Calculated properties

At the hybrid DFT (HSE06) level, Zn2CaN2 (P-3m1) shows a calculated electronic band gap of 1.89 eV. Experiment gives it a band gap of 1.8 eV (trigonal P-3m1, powder, 300 K, diffuse reflectance).
At the DFT (r2SCAN) level, RhNaSi (Pnma) shows a calculated electronic band gap of 0.00 eV.
According to DFT-PBE, NbWC (P4/nmm) has a calculated electronic band gap of 0.00 eV.
According to DFT (r2SCAN), ZrHfN2 (P63/mmc) has a calculated electronic band gap of 0.00 eV.
At the HSE06@PBE level, villiaumite (NaF) (-1% axial strain in the [111] direction) shows a calculated electronic band gap of 8.45 eV. Measurements on unstrained NaF (Fm-3m) find an optical gap of 10.6 eV (lowest absorption peak).
At the DFT-PBE level, Cs2LiAl3F12 (R-3m) shows a calculated electronic band gap of 7.09 eV.
At the HSE06@PBE level, AlIn2N3 (P-3m1) (shear strain of +3% between the [0001] and [11-20] directions) shows a calculated electronic band gap of 2.15 eV.
At the DFT-PBE level, Be2NaK3F8 (P-3m1) shows a calculated electronic band gap of 6.72 eV.
At the DFT (LDA) level, Ca2Ge (P63/mmc) (at p = 8 GPa) shows a calculated electronic band gap of 0.00 eV.
At the r2SCAN+U level, Fe2Pb2O5 (Fdd2) shows a calculated electronic band gap of 2.57 eV.
At the DFT (r2SCAN) level, LaB2C4 (C2/c) shows a calculated electronic band gap of 0.00 eV.
According to hybrid DFT (HSE06), RhNaRb2F6 (Fm-3m) has a calculated electronic band gap of 4.52 eV.
According to DFT-PBE, Mn6RuPtO2 (P4/mmm) has a calculated electronic band gap of 0.00 eV.
At the PBE0 level, TiSiC2 (R3m) (biaxially strained by -1% in the (0001) plane) shows a calculated electronic band gap of 2.72 eV.
At the DFT (LDA) level, alpha-GeTe (R3m) (+1.2% biaxial strain in the (0001) plane) shows a calculated electronic band gap of 0.36 eV. Experimentally, unstrained GeTe (R3m) has an optical gap of 0.8 eV (crystalline, approximate absorption edge, probably Burstein-shifted above the true gap).
At the G0W0 with spin-orbit coupling level, InTl4BrCl4 (R-3m) shows a calculated electronic band gap of 2.76 eV.
According to hybrid DFT (HSE06), CdCa2Sb2 (Cmc21) has a calculated electronic band gap of 0.96 eV.
At the DFT (r2SCAN) level, ZrHg2F8 (I-42m) shows a calculated electronic band gap of 3.16 eV.
At the HSE06 with spin-orbit coupling level, NaAuTe (Cmcm) shows a calculated electronic band gap of 1.93 eV.
According to PBEsol+SOC, tetragonal PtS (+3% [001] uniaxial strain, lateral dimensions fixed) (remark: doubtful: the gap is so narrow that the bands may be crossed or inverted) has a calculated electronic band gap of 0.04 eV. As measured, unstrained PtS (P42/mmc) has an optical gap of 1.4 eV (at an unstated temperature, by diffuse reflectance).
At the hybrid DFT (HSE06) level, CdKSb (P4/nmm) shows a calculated electronic band gap of 0.37 eV.
According to hybrid DFT (HSE06), Al2S3 (R-3c) has a calculated electronic band gap of 3.37 eV. Experimentally, Al2S3 (α, P61) has a band gap of 4.1 eV (300 K).
According to HSE06@PBE, YTlS2 (R-3m) has a calculated electronic band gap of 2.13 eV.
According to r2SCAN+rVV10, Re3KO2N4 (Amm2) has a calculated electronic band gap of 0.62 eV.
At the GW (G₀W₀@r2SCAN) level, Cd2RbAs2H (I4mm) (start: r²SCAN) shows a calculated electronic band gap of 1.21 eV.
According to r2SCAN+U, CrMnF6 (P2/m) has a calculated electronic band gap of 0.50 eV.
At the hybrid DFT (HSE06) level, Ba2CeMoO6 (Fm-3m) shows a calculated electronic band gap of 0.33 eV.
At the hybrid DFT (HSE06) level, BaI2 (Pmn21) shows a calculated electronic band gap of 4.60 eV.
At the DFT (r2SCAN) level, Ge5Si (Imm2) shows a calculated electronic band gap of 0.64 eV.
At the DFT-PBE level, halite (NaCl) (at p = 2 GPa) shows a calculated electronic band gap of 5.25 eV. As measured, NaCl (Fm-3m) at ambient pressure has a band gap of 8.97 eV.
At the hybrid DFT (HSE06) level, ScCa2SbO6 (R3) shows a calculated electronic band gap of 5.91 eV.
At the hybrid DFT (HSE06) level, LiSr6Lu17O32 (Pm) shows a calculated electronic band gap of 5.38 eV.